Simulation summary

Task: estimate the r²SCAN+rVV10 result for Mo2S3Se [#6].
Answer: min. optical phonon freq. at Γ (imag. as negative) 132.9 cm⁻¹

Q: What does N12 give for Al7PSb6 [#119]?
A: The min. optical phonon freq. at Γ (imag. as negative) is -56.99 cm⁻¹.

Task: estimate the r2SCAN meta-GGA result for L12 Fe3Ga (+3% shear strain between [001] and [110]).
Answer: min. optical phonon freq. at Γ (imag. as negative) 198.5 cm⁻¹

Q: What does PET-OMAD-S (machine-learned potential) give for InBNP [#156]?
A: The min. optical phonon freq. at Γ (imag. as negative) is 121.0 cm⁻¹.

Task: estimate the HSE06 hybrid DFT result for the Sr-Ca-Ag-Ga compound SrCaAg2Ga2 [#164].
Answer: min. optical phonon freq. at Γ (imag. as negative) 64.93 cm⁻¹

Task: estimate the GGA-PBEsol result for Ca4N2HI [#166].
Answer: min. optical phonon freq. at Γ (imag. as negative) 64.96 cm⁻¹, average electronic part of the relative permittivity 5.724, polarization-averaged long-wavelength refractive index 2.392 and refractive index difference ne − no -0.011

Q: What does r²SCAN+D3(BJ) give for BiSbSTe2 [#8] (+2% uniaxial strain along [010], other dimensions held)?
A: The min. optical phonon freq. at Γ (imag. as negative) is -54.39 cm⁻¹.

Q: What does GGA-PBEsol give for barium zirconium nitride (BaZrN2) [#129] (at 4 GPa)?
A: The min. optical phonon freq. at Γ (imag. as negative) is 83.78 cm⁻¹.

Q: What does PET-OMat-S (machine-learned potential) give for the Zr-Ag-Zn compound ZrAgZn2 [#225]?
A: The min. optical phonon freq. at Γ (imag. as negative) is 117.6 cm⁻¹.

Task: estimate the GGA-PBEsol result for K5AuO2Te [#123].
Answer: min. optical phonon freq. at Γ (imag. as negative) 59.05 cm⁻¹, average electronic part of the relative permittivity 3.402, average κL at 300 K 1.462 W/m·K, 300 K lattice thermal conductivity (LTC) transverse to the c axis 1.419 W/m·K, κL along the c axis at 300 K 1.549 W/m·K and Tr(κL)/3 at 300 K with zero isotopic mass variance 1.469 W/m·K

Q: What does GGA-PBEsol give for the Ba-Pt-Al compound BaPtAl2 [#160]?
A: The min. optical phonon freq. at Γ (imag. as negative) is 62.57 cm⁻¹, the ab-plane electron-phonon resistivity at 300 K is 44.98 micro-ohm cm, the phonon resistivity ρph parallel to c at T = 300 K is 121.5 micro-ohm cm, the electron-phonon mass enhancement parameter λ is 0.861 and the electron mean free path (EMFP) at 300 K is 4.324 nm.

Task: estimate the PET-OMAD-S (machine-learned potential) result for yttrium lutetium zirconium phosphide (YLu3Zr2P6) [#38] (-0.75% biaxial strain in the (010) plane).
Answer: min. optical phonon freq. at Γ (imag. as negative) 55.86 cm⁻¹

Q: What does MACE-MPA-0 (machine-learned potential) give for NaZr2PTe2 [#166] (on the lattice of NaZr2AsTe2)?
A: The min. optical phonon freq. at Γ (imag. as negative) is 68.88 cm⁻¹.

Q: What does HSE06 hybrid DFT give for LaY2NC2 [P-3m1] (-1% biaxial strain in the (0001) plane)?
A: The min. optical phonon freq. at Γ (imag. as negative) is 101.3 cm⁻¹.

Task: estimate the r²SCAN+rVV10 result for W3Te5O [#8].
Answer: min. optical phonon freq. at Γ (imag. as negative) 57.44 cm⁻¹

Q: What does HSE06 hybrid DFT give for HgTlGaSnBr4 [#8]?
A: The min. optical phonon freq. at Γ (imag. as negative) is -25.94 cm⁻¹.

Task: estimate the B3LYP result for yttrium niobium oxide (Y3NbO7) [#63].
Answer: min. optical phonon freq. at Γ (imag. as negative) -104.5 cm⁻¹

Q: What does GGA-PBEsol give for InPO4 [#20]?
A: The min. optical phonon freq. at Γ (imag. as negative) is 50.97 cm⁻¹, the average electronic part of the relative permittivity is 2.753 and the polarization-averaged long-wavelength refractive index is 1.659.
Experiment gives InPO4 (orthorhombic, Cmcm) a refractive index of 1.618 (middle principal value).

Task: estimate the GGA-PBEsol result for FrCsAt2 [#123] (+1.6% biaxial strain in the (001) plane).
Answer: min. optical phonon freq. at Γ (imag. as negative) 28.81 cm⁻¹, average electronic part of the relative permittivity 3.902, polarization-averaged long-wavelength refractive index 1.975 and refractive index difference ne − no 0.001

Task: estimate the GGA-PBEsol result for HfZr2MoC4 [C2/m].
Answer: min. optical phonon freq. at Γ (imag. as negative) 135.4 cm⁻¹

Q: What does PET-OMat-S (machine-learned potential) give for MgNbRh2 [P4/mmm]?
A: The min. optical phonon freq. at Γ (imag. as negative) is 107.9 cm⁻¹.

Q: What does HSE06 hybrid DFT give for the Zr-Ni-Sn compound Zr2Ni2Sn [#65] (+0.75% biaxial strain in the (010) plane)?
A: The min. optical phonon freq. at Γ (imag. as negative) is 89.10 cm⁻¹.

Q: What does r2SCAN meta-GGA give for scandium zinc tin oxide (Sc2ZnSnO6) [#146]?
A: The min. optical phonon freq. at Γ (imag. as negative) is 113.3 cm⁻¹, the average electronic part of the relative permittivity is 4.292, the polarization-averaged long-wavelength refractive index is 2.072 and the refractive index difference ne − no is -0.053.

Q: What does GGA-PBEsol give for chalcopyrite AgInSe2 [#122]?
A: The min. optical phonon freq. at Γ (imag. as negative) is 26.02 cm⁻¹, the average κL at 300 K is 1.422 W/m·K, the 300 K lattice thermal conductivity (LTC) transverse to the c axis is 1.451 W/m·K, the κL along the c axis at 300 K is 1.363 W/m·K and the Tr(κL)/3 at 300 K with zero isotopic mass variance is 1.426 W/m·K.
Experimentally, it has a thermal conductivity of 3 W/(m K) (chalcopyrite, 300 K) and a thermal conductivity of 0.99 W/(m K) (polycrystal, 300 K).

Task: estimate the GGA-PBEsol result for magnesium zinc lead arsenide (MgZnPb2As4) [#82].
Answer: min. optical phonon freq. at Γ (imag. as negative) 43.03 cm⁻¹

Q: What does r2SCAN meta-GGA give for barium magnesium fluoride (Ba2MgF6) [#139] (+1.5% biaxial strain in the (001) plane, other dimensions held)?
A: The min. optical phonon freq. at Γ (imag. as negative) is 74.34 cm⁻¹, the average electronic part of the relative permittivity is 2.372, the polarization-averaged long-wavelength refractive index is 1.540 and the refractive index difference ne − no is -0.012.

Q: What does MACE-MPA-0 (machine-learned potential) give for cobalt gallium germanide (Co3Ga2Ge) [#65] (+1.2% shear strain between [100] and [001])?
A: The min. optical phonon freq. at Γ (imag. as negative) is 104.2 cm⁻¹.

Q: What does GGA-PBEsol give for B2PAs [#115] (at 8 GPa)?
A: The min. optical phonon freq. at Γ (imag. as negative) is 243.1 cm⁻¹, the average κL at 300 K is 501.6 W/m·K, the 300 K lattice thermal conductivity (LTC) transverse to the c axis is 542.1 W/m·K, the κL along the c axis at 300 K is 420.6 W/m·K and the Tr(κL)/3 at 300 K with zero isotopic mass variance is 550.8 W/m·K.

Task: estimate the r2SCAN meta-GGA result for Rb3NaAuICl2 [Pm].
Answer: min. optical phonon freq. at Γ (imag. as negative) 28.63 cm⁻¹

Q: What does GGA-PBEsol give for titanium tungsten silicide (TiWSi) [#129]?
A: The min. optical phonon freq. at Γ (imag. as negative) is 139.7 cm⁻¹.

Q: What does SevenNet-l3i5 (machine-learned potential) give for L10 MnAl (-1.6% biaxial strain in the (110) plane)?
A: The min. optical phonon freq. at Γ (imag. as negative) is 266.7 cm⁻¹.

Task: estimate the PET-OMat-S (machine-learned potential) result for the Mg-Ag-Ga compound Mg6AgGa2 [#189].
Answer: min. optical phonon freq. at Γ (imag. as negative) 62.93 cm⁻¹